Q: What does DFT-r2SCAN give for ScNiRhSi3 in I4/mmm?
A: The modulus of rigidity (G) is 90.5 GPa, the E is 229 GPa, the Poisson's ratio (μ) is 0.26, the crystallographic density D_x is 5.42 g/cm^3, the bulk modulus −V(∂P/∂V) is 159 GPa and the universal anisotropy index A^U is 0.05.

Q: What does r2SCAN+D3(BJ) give for C4H5BrClN3 in P-1 (remark: doubtful)?
A: The orientationally averaged effective hole mass (harmonic average) is 1.636 m₀.

Q: What does r2SCAN+rVV10 give for Ba3TiAs3 in Cmce?
A: The orbital-resolved DOS at E_F for Ba 5d (eV⁻¹ per Ba atom) is 0.46, the orbital-resolved DOS at E_F for Ti 3d (eV⁻¹ per Ti atom) is 0.87, the orbital-resolved DOS at E_F for As 4s (eV⁻¹ per As atom) is 0.005 and the orbital-resolved DOS at E_F for As 4p (eV⁻¹ per As atom) is 0.062.

Q: What does r2SCAN+rVV10 with HSE06 band edges give for a Se antisite on the In site in indium(III) selenide in Imm2?
A: The (-1/0) CTL above the VBM is 0.47 eV and the (-1/0) CTL below the CBM is 0.66 eV.

Q: What does DFT-r2SCAN give for SrYGaTe4 in Pnma?
A: The volume is 37.9 Å³ per atom.

Measurements on unstrained Ca3AuN (Pm-3m) find a volume of 22.42 Å³/atom (diffraction).
Task: estimate the r2SCAN+SOC result for antiperovskite Ca3AuN (-1.2% uniaxial strain along [001]).
Answer: volume 21.9 Å³ per atom

Task: estimate the r2SCAN+rVV10 result for Fm-3m Au (110) covered by Fm-3m SrF2 (110) (remark: this method missed its lab check).
Answer: bulk static ε_r of the film material along the surface normal 6.49 and bulk-crystal electronic permittivity of the film material in the film's out-of-plane direction 2.18

Task: estimate the MACE-MPA-0 (machine-learned potential) result for SrB2PbO6 in R-3.
Answer: frequency of the lowest Γ-point optical mode (negative values denote imaginary frequencies) 90.51 cm⁻¹

Q: What does r2SCAN+rVV10 give for C19H13IN2O2 in P2_1?
A: The CBM effective mass is 18.00 m₀.

Task: estimate the DFT-r2SCAN result for Ni2CoSe4 in Imma.
Answer: reflectance (λ = 450 nm) 50 %, reflectance (λ = 550 nm) 53 %, reflectance (λ = 633 nm) 53 % and reflectance (λ = 650 nm) 53 %

Task: estimate the r2SCAN+rVV10 result for CuGeS3 in P2_1/m.
Answer: Cu-projected mean phonon frequency 150 cm⁻¹, Ge-projected mean phonon frequency 202 cm⁻¹ and S-projected mean phonon frequency 248 cm⁻¹

Q: What does DFT-PBEsol give for Rb2MgIBr3 in Immm (at 1.5 GPa)?
A: The calculated minimum vertical band gap is 3.851 eV.

Task: estimate the r2SCAN+U result for CaLaTiO4 in Aem2.
Answer: avg. Bader charge (Ca) 1.58 e, avg. Bader charge (La) 2.07 e, avg. Bader charge (Ti) 2.03 e and avg. Bader charge (O) -1.42 e

Q: What does DFT-r2SCAN give for AuCrS2 in R-3m?
A: The bulk modulus divided by modulus of rigidity is 2.70, the longitudinal sound velocity is 4.40 km s⁻¹, the speed of sound (transverse waves) is 2.19 km s⁻¹, the Debye sound velocity v_D is 2.46 km s⁻¹, the Debye temperature is 273 K and the glass limit of κ_lat is 0.68 W/m-K.

Task: estimate the DFT-r2SCAN result for Rh3InC in Pm-3m.
Answer: real part of the relative permittivity at 633 nm -1.7 and imaginary permittivity ε″ at 633 nm 25

Task: estimate the r2SCAN+rVV10 result for F-43m BP (111)B covered by I4/mmm Bi2O2Se (112).
Answer: separation work 1.64 J/m² and shortest interatomic distance across the interface 1.36 Å